Simulation summary

DFT-r2SCAN run on Ru6Ga5Sb (space group Immm) finished: energy above the convex hull = 25 meV atom⁻¹, cohesive energy = 4.83 eV/atom, density of states at the Fermi level = 0.66 per eV per atom, band-structure Sommerfeld coefficient γ_band = 18.6 mJ/(mol K²), theoretical density = 10.66 g/cm3, formation energy with SOC = -0.282 eV/atom
DFT-r2SCAN run on monoclinic CuGa6Mg2 (space group C2/m) finished: energy above the convex hull = 81 meV atom⁻¹, cohesive energy = 2.76 eV/atom, density of states at the Fermi level = 0.33 per eV per atom, band-structure Sommerfeld coefficient γ_band = 6.93 mJ/(mol K²), theoretical density = 5.64 g/cm3
PBEsol with the coupling to phonons run on cubic ZrB12 (zirconium dodecaboride) (space group Fm-3m) finished: γ = 4.75 mJ/(mol K²); vs measured: Sommerfeld coefficient 4.4 mJ/(mol K²) (at low temperatures, from the heat capacity, on a single crystal)
PBEsol+DMFT run on hexagonal HfMoSe2Te2 (space group P-6m2) finished: electronic specific-heat coefficient γ = 6.708 mJ/(mol K²)
PBEsol+DMFT run on trigonal S4Te2V2W (space group P3m1) finished: electronic specific-heat coefficient γ = 30.303 mJ/(mol K²)
DFT-r2SCAN run on monoclinic Ag2Cr2S6Sb (space group C2/m) finished: isochoric heat capacity CV at T = 50 K = 67 J/(mol K), isochoric heat capacity CV at T = 100 K = 140 J/(mol K), isochoric heat capacity CV at T = 200 K = 220 J/(mol K), isochoric heat capacity CV at T = 298 K = 248 J/(mol K), isochoric heat capacity CV at T = 600 K = 267 J/(mol K), isochoric heat capacity CV at T = 1000 K = 272 J/(mol K)
DFT-r2SCAN run on L12 Ir3Ta (space group Pm-3m) finished: energy above the convex hull = 0.0 meV atom⁻¹, cohesive energy = 8.08 eV/atom, density of states at the Fermi level = 0.28 per eV per atom, band-structure Sommerfeld coefficient γ_band = 2.60 mJ/(mol K²), theoretical density = 21.24 g/cm3, formation energy with SOC = -0.747 eV/atom; vs measured: density 20.6 g/cm³ (approximate)
DFT-r2SCAN run on tetragonal AlCuPd2 (space group I4/mmm) finished: energy above the convex hull = 0.0 meV atom⁻¹, cohesive energy = 4.56 eV/atom, density of states at the Fermi level = 0.23 per eV per atom, band-structure Sommerfeld coefficient γ_band = 2.16 mJ/(mol K²), theoretical density = 9.28 g/cm3
r2SCAN, harmonic, at constant volume run on Sc3Sb2S (space group P-3m1) finished: CV(298 K) from r2SCAN harmonic phonons = 140.4 J/(mol K)
PET-OMAD-S (machine-learned potential) run on orthorhombic Rh2Ru (space group Immm) finished: wavenumber of the lowest-lying optical phonon at the Brillouin zone centre (negative if imaginary) = 155.0 cm-1, isotropically averaged linear thermal expansion coefficient (TEC) at 300 K = 7.909 ppm/°C, macroscopic Grüneisen parameter at 300 K = 2.393, constant-pressure heat capacity at 300 K = 71.28 J/(mol K), S(298.15 K) = 88.62 J/(mol K)
DFT-r2SCAN run on trigonal As2Cs3O6Sr (space group P-3m1) finished: energy above the convex hull = 82 meV atom⁻¹, cohesive energy = 4.13 eV/atom, density of states at the Fermi level = 0.40 per eV per atom, band-structure Sommerfeld coefficient γ_band = 11.4 mJ/(mol K²), theoretical density = 4.52 g/cm3
DFT-r2SCAN run on rhombohedral BaIn2Mg (space group R-3m) finished: energy above the convex hull = 82 meV atom⁻¹, cohesive energy = 2.56 eV/atom, density of states at the Fermi level = 0.51 per eV per atom, band-structure Sommerfeld coefficient γ_band = 4.76 mJ/(mol K²), theoretical density = 4.94 g/cm3